Computed values

| compound | symmetry | case | method | remark | result | measured |
|---|---|---|---|---|---|---|
| YMgNi₄Sn₂ | #166 | - | r²SCAN | - | g(EF) 0.61 per eV per atom | - |
| Al4PAs2Sb | R3m | - | GGA-PBEsol | - | S-wave velocity of the polycrystalline material 3.217 km/s; θD from elastic constants 370.8 K | - |
| B4TeO8 | C2/c | - | r²SCAN | - | static dielectric constant κ 17.4 | - |
| Sc₂MgPd₂Zn₂ | #12 | - | r²SCAN | - | plasma energy ħω_p 4.25 eV; rms electron group velocity at EF 4.70 ×10⁵ m/s; figure of merit ρ0λ 13.7 ×10⁻¹⁶ Ω m²; lowest plasma frequency ωp 3.58 eV; maximum plasma energy ħω_p 4.79 eV; best-axis ρλ 11.2 ×10⁻¹⁶ Ω m² | - |
| A-type La₂O₃ | - | Ge dopant on a La site next to a F dopant on an O site | HSE | - | metastable (3−/4−) CTL above the VBM 4.23 eV; metastable (3−/4−) CTL below the CBM 1.08 eV | - |
| ScMg | #129 | - | r²SCAN | - | Mg–Mg nearest-neighbor distance 3.13 Å; Sc–Sc nearest-neighbor distance 3.22 Å | - |
| LiTaS₃ | #12 | - | r²SCAN | - | hole eff. mass (b direction) 0.69 m_e; hole effective mass mh* at 9° from [100] 0.75 m_e; valence-band hole effective mass at an angle of 9° to the reciprocal axis c* 0.94 m_e | - |
| TiRhCuPb | #216 | - | LDA | - | softest optical mode frequency at q = 0 (negative if unstable) 102.3 cm-1 | - |
| Ca₂Cu₅Zn₄ | #69 | - | r²SCAN | - | imaginary part of the dielectric constant due to interband transitions at 3 eV 5.8; imaginary part of the dielectric constant due to interband transitions at 5 eV 4.6 | - |
| Rb₂MnBr₄ | #69 | ε_[001] = +1%, uniaxial | SevenNet-l3i5 (machine-learned potential) | - | strain-induced change in total energy 0.271 meV/atom; σ (uniaxial, tension positive) 0.239 GPa | - |
| BSF | #160 | - | rev-vdW-DF2 | - | V/N 13.8 Å3/atom | - |
| Mn₃TiO₆ | #1 | - | r2SCAN+U | - | energy above the hull (EAH) 74 meV/atom; theoretical density 4.69 g/cm³ | - |
| LaYTe₃ | #63 | interstitial Y, at the defect's most favorable μ limit | r2SCAN+rVV10 with HSE06 band edges | further charges may be stable | midgap formation energy 1.00 eV | - |
| Cl as an interstitial at the interface of TiC(111) on 4H-SiC(000-1) | - | 3.05×10¹⁴ per cm² | r²SCAN | the cell has a built-in field; a lone dopant may differ; an idealized interface; this method failed its lab check on Si and Ge | barrier height for electrons (ΦB,n) 0.72 eV; hole Schottky barrier height 1.88 eV | - |
| mullite-type Bi₂Al₄O₉ | - | H at an interstitial site | HSE | - | (+/−) CTL above the VBM 3.36 eV; (+/−) CTL below the CBM 0.74 eV | - |
| Y₆As₂P₃Te | #12 | - | r²SCAN | - | L* (CIELAB colour) 65; a* value -1; CIE 1976 b* coordinate 0.00; colour coordinate C* (CIELAB) 1 | - |
| HfNbCu₂Sn₄ | #99 | - | r²SCAN | - | bulk resistivity times mean free path along the axis where the product is largest 70.2 ×10⁻¹⁶ Ω m² | - |
| Ba₂GeS₄ | #62 | Sb dopant on a Ge site, at the defect's most favorable μ limit | r2SCAN+rVV10 with HSE06 band edges | The perfect crystal gains by a distortion that a defect or a carrier set off in another calculation, so it is probably unstable at 0 K, and these numbers are for the undistorted form | formation energy in the +1 charge state with the Fermi level at the valence band maximum -0.38 eV; formation energy in the 0 charge state with the Fermi level at the valence band maximum 1.60 eV; formation energy in the -1 charge state with the Fermi level at the valence band maximum 2.79 eV | - |
| CaLaPd₅Sn₂ | #123 | - | r²SCAN | - | reflectivity at 450 nm 52 %; reflectivity at 550 nm 57 %; reflectivity at 633 nm 50 %; reflectivity at 650 nm 49 % | - |
| Sc2GeS | R-3m | - | r²SCAN | doubtful: it includes the strain energy of another functional's geometry | ΔHf -1.52 eV per atom | - |
| Ti2CuBi3 | P-4m2 | - | r²SCAN | - | ΔHf -0.04 eV per atom | - |
| TbYSi₂O₇ | #5 | - | HSE | 4f levels left out | computed minimum direct band gap 6.54 eV | - |
| Na2LaBiSe4 | P2/m | - | PET-OMat-S (machine-learned potential) | - | ΔHf -1.24 eV per atom | - |
| Ba₂Ni₄Ga₃Sn | #115 | - | r²SCAN | - | bulk resistivity times mean free path along the axis where the product is largest 47.4 ×10⁻¹⁶ Ω m² | - |
| Rb₂ThUN₄ | #10 | - | r²SCAN | - | computed minimum direct band gap 1.50 eV; computed band gap with SOC 1.00 eV | - |
| TmFe₂Si₂ | #139 | - | GGA-PBEsol | - | total magnetic moment per atom 0.50 μB/atom | - |
| Pd₃AgB | #38 | - | r²SCAN | - | imaginary part of the dielectric constant due to interband transitions at 0.5 eV 40; imaginary part of the dielectric constant due to interband transitions at 0.75 eV 28; imaginary part of the dielectric constant due to interband transitions at 1 eV 18; imaginary part of the dielectric constant due to interband transitions at 1.25 eV 19; imaginary part of the dielectric constant due to interband transitions at 1.5 eV 19; imaginary part of the dielectric constant due to interband transitions at 2 eV 14 | - |
| CsNdP4O12 | P21/c | - | r²SCAN | - | V/N 14.3 Å3/atom | volume = 14.13 Å³/atom (diffraction) |
| Cu₈AuSe₆ | #148 | - | r²SCAN | - | ratio of absorption cross-section to particle volume for a small sphere suspended in water at wavelengths of 400 to 700 nm 13 μm²/μm³; ratio of absorption cross-section to particle volume for a small sphere suspended in water at wavelengths of 700 to 1350 nm 9.5 μm²/μm³ | - |
| Ca₂CuGa₇ | #99 | - | r²SCAN | - | bulk resistivity times mean free path along the axis where the product is largest 88.3 ×10⁻¹⁶ Ω m² | - |
| Ca₇Ag₂Au₂ | #44 | - | r²SCAN | - | V/N 29.6 Å3/atom | - |
| K₄CaSnSe₂Te₂ | #6 | - | PET-OMat-S+D3(BJ) (machine-learned potential) | without LO-TO splitting | maximum zone-center phonon frequency (no LO-TO splitting) 258 cm-1 | - |